PBE+D3(BJ) run on CoSO (No. 156), atomically thin sheet, 2 layers finished: cleaving energy = 0.72 J m-2
DFT (r2SCAN) run on LiCdP (Pnma) finished: ρ_calc = 4.43 g/cm3, formation energy with respect to competing phases = 103 meV atom⁻¹, E_coh per atom = 2.48 eV/atom
GFN1-xTB (tight binding) run on Pd (Fm-3m), +0.75% biaxial strain in the (001) plane finished: average volume per atom = 15.9 Å³ per atom [measured: unstrained Pd (Fm-3m): volume = 14.71 Å³/atom (diffraction)]
r²SCAN+rVV10 run on ordered K2.5Na0.5OCl (No. 38) finished: net spin moment = 0.00 μB/atom
PET-OMAD, anharmonic (SCPH) (on a structure that the potential relaxed and DFT didn't) run on LiBaI3 (Cmcm), temperature: 300 finished: lowest static phonon frequency in the supercell at 300 K (SCPH, machine-learned potential) = 17 cm^-1, static ω of the softest cell-doubling phonon (T = 300 K, SCPH, ML potential) = 20 cm^-1, F_vib(300 K, SCPH, MLIP) = -77.9 meV atom⁻¹, lowest temperature of dynamical stability from SCPH with an MLIP = 0.0 K
PBEsol with the coupling to phonons run on Ra2Pt2Ag (Immm) finished: Sommerfeld constant γ = 5.54 mJ/(mol K²)
DFT (PBE) run on Zr2Fe14Co3 (No. 166) finished: maximum on-site magnetic moment = 2.58 μ_B, Js = 1.71 T, abs(P(EF)) = 33 %, energy advantage of parallel spin alignment over the best alternative arrangement = 34 meV per magnetic atom
DFT (r2SCAN) run on La3Ni2Sn7 (No. 65) finished: computed bandgap = 0.00 eV
DFT (PBEsol) run on ScAg2 (No. 139), on the lattice of ScCu2 finished: avg. NN distance rNN = 2.678 Å, average nearest-neighbor distance at the 10-coordinate Ag site = 2.692 Å
r²SCAN+D4 run on Hg2AsCl (No. 51) finished: computed bandgap = 0.56 eV
DFT (PBE) run on Rb3FeO4 (No. 112) finished: ρ_calc = 3.61 g/cm3, formation energy with respect to competing phases = 18 meV atom⁻¹, E_coh per atom = 3.84 eV/atom
PBE-D3 run on HF/trifluoroacetic acid at 180 °C and 3000 Pa (remark: the pressure is the additive's, beside 1,000 Pa of HF) finished: helper's saddle-point energy on nitride = -0.64 eV, fraction of the nitride etch rate due to the additive = 0.97, ETS (additive-assisted, on oxide) = 0.03 eV, log₁₀ of the nitride selectivity S_nitride = 5.85
RPBE run on YAlO3 (yttrium monoaluminate) (No. 167), (11-20) surface, 5.3 Å film finished: conduction band minimum below the vacuum level = 1.86 eV
DFT (PBE) run on Y2ReOs3 (No. 194) finished: ρ_calc = 14.17 g/cm3, E_coh per atom = 7.19 eV/atom, DOS(EF) = 1.09 per eV per atom
DFT (r2SCAN) run on Hf2InC (hafnium indium carbide) (No. 194), on the lattice of Ti2InC finished: density of states N(E) averaged over approximately EF ± 0.2 eV = 0.234 states/eV per atom
DFT (r2SCAN) run on scheelite hafnium germanate finished: computed bandgap = 5.00 eV
r²SCAN, from the optical spectrum run on C14 HfAl2 (P63/mmc) finished: intraband plasma frequency = 2.38 eV
DFT (r2SCAN) run on BaFeCrF7 (No. 5) finished: ρ_calc = 4.76 g/cm3, E_coh per atom = 4.89 eV/atom
DFT (r2SCAN) run on (11-20)-oriented PtAgCu3 surface (No. 160), 8.2 Å film finished: work function = 4.42 eV
PET-OMAD-S+D3(BJ) (machine-learned potential) run on CdI2-type tin(IV) selenide, atomically thin sheet, 1 layer finished: cleaving energy = 0.59 J m-2
DD-RSH-CAM with spin-orbit coupling run on matlockite-type bismuthyl bromide finished: computed smallest vertical gap relative to the band gap Eg, both from DD-RSH-CAM = 0.21 eV
MACE-MPA-0 (machine-learned potential) run on ordered NiPtGe0.5Si1.5 (No. 6), 1 + 1 superlattice finished: K0 = 160 GPa
r²SCAN+rVV10 run on K2PtP2 (No. 63) finished: ρ_calc = 4.33 g/cm3, formation energy with respect to competing phases = 29 meV atom⁻¹, E_coh per atom = 3.64 eV/atom
r²SCAN+rVV10 run on Pb2MnI6 (No. 166) finished: maximum on-site magnetic moment = 4.62 μ_B, Js = 0.17 T, energy advantage of parallel spin alignment over the best alternative arrangement = 0.0 meV per magnetic atom
PBE0 run on LiPF6 (Fm-3m) finished: net spin moment = 0.00 μB/atom
DFT (PBE) run on ordered Sc0.25In0.25Al0.5N (No. 99) finished: electron effective mass m* = 0.30 m_0
DFT (PBEsol) run on TiRhAl2 (No. 187) finished: average volume per atom = 15.1 Å³ per atom
r²SCAN+U run on Cs3NiSiO5 (No. 4) finished: ρ_calc = 4.09 g/cm3
DFT (r2SCAN) run on NaCaZr2F11 (No. 8) finished: ρ_calc = 3.23 g/cm3, E_coh per atom = 5.58 eV/atom
DFT (r2SCAN) run on Ge5As4 (No. 12) finished: G-modulus = 18 GPa, E = 43 GPa
hybrid DFT (HSE06) run on ordered Ge0.5Si0.5As (No. 194) finished: computed bandgap = 0.59 eV
DFT (r2SCAN) run on KNbSiO5 (No. 44) finished: formation energy from the elements = -2.85 eV/atom